L12 Fe3Ga [Pm-3m] by r²SCAN => molar heat capacity at constant volume at 50 K 15.2 J/(mol K), molar heat capacity at constant volume at 100 K 51.6 J/(mol K), molar heat capacity at constant volume at 200 K 82.8 J/(mol K), molar heat capacity at constant volume at 298 K 91.6 J/(mol K), molar heat capacity at constant volume at 600 K 97.6 J/(mol K), molar heat capacity at constant volume at 1000 K 98.8 J/(mol K)
MgNiSiO4 [Pnma] by r²SCAN+U => molar heat capacity at constant volume at 50 K 8.4 J/(mol K), molar heat capacity at constant volume at 100 K 37.1 J/(mol K), molar heat capacity at constant volume at 200 K 89.6 J/(mol K), molar heat capacity at constant volume at 298 K 119.7 J/(mol K), molar heat capacity at constant volume at 600 K 155.4 J/(mol K), molar heat capacity at constant volume at 1000 K 167.3 J/(mol K)
LiAlSi2O6 [C2/c] by r²SCAN => molar heat capacity at constant volume at 50 K 11 J/(mol K), molar heat capacity at constant volume at 100 K 46 J/(mol K), molar heat capacity at constant volume at 200 K 115 J/(mol K), molar heat capacity at constant volume at 298 K 158 J/(mol K), molar heat capacity at constant volume at 600 K 215 J/(mol K), molar heat capacity at constant volume at 1000 K 235 J/(mol K) [measured: heat capacity 158.9 J/(mol K) (α-spodumene, 298 K)]
K$_2$Sc$_2$NpS$_6$ [C2/m] by r²SCAN+rVV10 => molar heat capacity at constant volume at 50 K 62 J/(mol K), molar heat capacity at constant volume at 100 K 152 J/(mol K), molar heat capacity at constant volume at 200 K 230 J/(mol K), molar heat capacity at constant volume at 298 K 253 J/(mol K), molar heat capacity at constant volume at 600 K 268 J/(mol K), molar heat capacity at constant volume at 1000 K 273 J/(mol K)
LiF by r²SCAN => molar heat capacity at constant volume at 50 K 1.8 J/(mol K), molar heat capacity at constant volume at 100 K 12.4 J/(mol K), molar heat capacity at constant volume at 200 K 31.6 J/(mol K), molar heat capacity at constant volume at 298 K 39.8 J/(mol K), molar heat capacity at constant volume at 600 K 47.0 J/(mol K), molar heat capacity at constant volume at 1000 K 48.8 J/(mol K) [measured: heat capacity 41.6 J/(mol K) (298.15 K, evaluated compilation)]
C$_{12}$H$_{12}$Ag$_2$N$_8$Zn [P$\bar{4}$2$_1$c] by r²SCAN+rVV10 => molar heat capacity at constant volume at 50 K 91 J/(mol K), molar heat capacity at constant volume at 100 K 175 J/(mol K), molar heat capacity at constant volume at 200 K 266 J/(mol K), molar heat capacity at constant volume at 298 K 354 J/(mol K), molar heat capacity at constant volume at 600 K 570 J/(mol K), molar heat capacity at constant volume at 1000 K 700 J/(mol K)
RhF3 [R-3c] by r²SCAN => molar heat capacity at constant volume at 50 K 10.4 J/(mol K), molar heat capacity at constant volume at 100 K 32.0 J/(mol K), molar heat capacity at constant volume at 200 K 62.8 J/(mol K), molar heat capacity at constant volume at 298 K 78.4 J/(mol K), molar heat capacity at constant volume at 600 K 93.6 J/(mol K), molar heat capacity at constant volume at 1000 K 97.6 J/(mol K)
D022 Mn$_3$Ge by r²SCAN => molar heat capacity at constant volume at 50 K 15.6 J/(mol K), molar heat capacity at constant volume at 100 K 53.2 J/(mol K), molar heat capacity at constant volume at 200 K 83.6 J/(mol K), molar heat capacity at constant volume at 298 K 92.0 J/(mol K), molar heat capacity at constant volume at 600 K 97.6 J/(mol K)
GeAsTe3 [P21/m] by r²SCAN+rVV10 => molar heat capacity at constant volume at 50 K 67.0 J/(mol K), molar heat capacity at constant volume at 100 K 103.0 J/(mol K), molar heat capacity at constant volume at 200 K 118.5 J/(mol K), molar heat capacity at constant volume at 298 K 122.0 J/(mol K), molar heat capacity at constant volume at 600 K 124.0 J/(mol K), molar heat capacity at constant volume at 1000 K 124.5 J/(mol K)
TlSrPS$_4$ [Pnma] by r²SCAN+rVV10 => molar heat capacity at constant volume at 50 K 62.3 J/(mol K), molar heat capacity at constant volume at 100 K 102.2 J/(mol K), molar heat capacity at constant volume at 200 K 139.3 J/(mol K), molar heat capacity at constant volume at 298 K 154.7 J/(mol K), molar heat capacity at constant volume at 600 K 168.7 J/(mol K), molar heat capacity at constant volume at 1000 K 172.2 J/(mol K)
CuVO4 [Imma] by r²SCAN+rVV10 => molar heat capacity at constant volume at 50 K 13.2 J/(mol K), molar heat capacity at constant volume at 100 K 41.4 J/(mol K), molar heat capacity at constant volume at 200 K 83.4 J/(mol K), molar heat capacity at constant volume at 298 K 107.4 J/(mol K), molar heat capacity at constant volume at 600 K 135.6 J/(mol K), molar heat capacity at constant volume at 1000 K 144.0 J/(mol K)
Cs$_2$LiVO$_4$ [Cmc2$_1$] by r²SCAN => molar heat capacity at constant volume at 50 K 56.8 J/(mol K), molar heat capacity at constant volume at 100 K 92.8 J/(mol K), molar heat capacity at constant volume at 200 K 134.4 J/(mol K), molar heat capacity at constant volume at 298 K 157.6 J/(mol K), molar heat capacity at constant volume at 600 K 184.8 J/(mol K), molar heat capacity at constant volume at 1000 K 193.6 J/(mol K)
6H-perovskite Ba$_3$ZnRu$_2$O$_9$ by r²SCAN => molar heat capacity at constant volume at 50 K 69 J/(mol K), molar heat capacity at constant volume at 100 K 156 J/(mol K), molar heat capacity at constant volume at 200 K 258 J/(mol K), molar heat capacity at constant volume at 298 K 306 J/(mol K), molar heat capacity at constant volume at 600 K 354 J/(mol K), molar heat capacity at constant volume at 1000 K 366 J/(mol K)
GeSb2Se4 [R3m] by r²SCAN+rVV10 => molar heat capacity at constant volume at 50 K 85.4 J/(mol K), molar heat capacity at constant volume at 100 K 139.3 J/(mol K), molar heat capacity at constant volume at 200 K 164.5 J/(mol K), molar heat capacity at constant volume at 298 K 170.1 J/(mol K), molar heat capacity at constant volume at 600 K 173.6 J/(mol K), molar heat capacity at constant volume at 1000 K 174.3 J/(mol K)
Sc2Se3 [C2/m] by r²SCAN => molar heat capacity at constant volume at 50 K 35.0 J/(mol K), molar heat capacity at constant volume at 100 K 80.0 J/(mol K), molar heat capacity at constant volume at 200 K 110.0 J/(mol K), molar heat capacity at constant volume at 298 K 117.5 J/(mol K), molar heat capacity at constant volume at 600 K 123.0 J/(mol K), molar heat capacity at constant volume at 1000 K 124.0 J/(mol K)
stannite Cu$_2$CoSnSe$_4$ by r²SCAN => molar heat capacity at constant volume at 50 K 71.2 J/(mol K), molar heat capacity at constant volume at 100 K 136.8 J/(mol K), molar heat capacity at constant volume at 200 K 179.2 J/(mol K), molar heat capacity at constant volume at 298 K 189.6 J/(mol K), molar heat capacity at constant volume at 600 K 196.8 J/(mol K), molar heat capacity at constant volume at 1000 K 198.4 J/(mol K)